First-principles data

Compound, Symmetry, Case, lab value, Functional, Result
La3Ag11, Immm, -, -, r²SCAN, reflectivity at 450 nm 51 %; reflectivity at 550 nm 62 %; reflectivity at 633 nm 65 %; reflectivity at 650 nm 65 %
MoCoNi2Si5, Imm2, "(100) surface, 7.6 Å film", -, r²SCAN, WF 4.54 eV
B2 ScRh, "Pm-3m, #221", -, volume = 16.45 Å³/atom (diffraction), r²SCAN, volume per atom 16.5 Å3/atom
monoclinic Co-Rh-Ir compound CoRh2Ir8, "C2/m, #12", -, -, r²SCAN, logarithmic volume derivative of the magnetic moment 1.54; bulk modulus under hydrostatic loading 338 GPa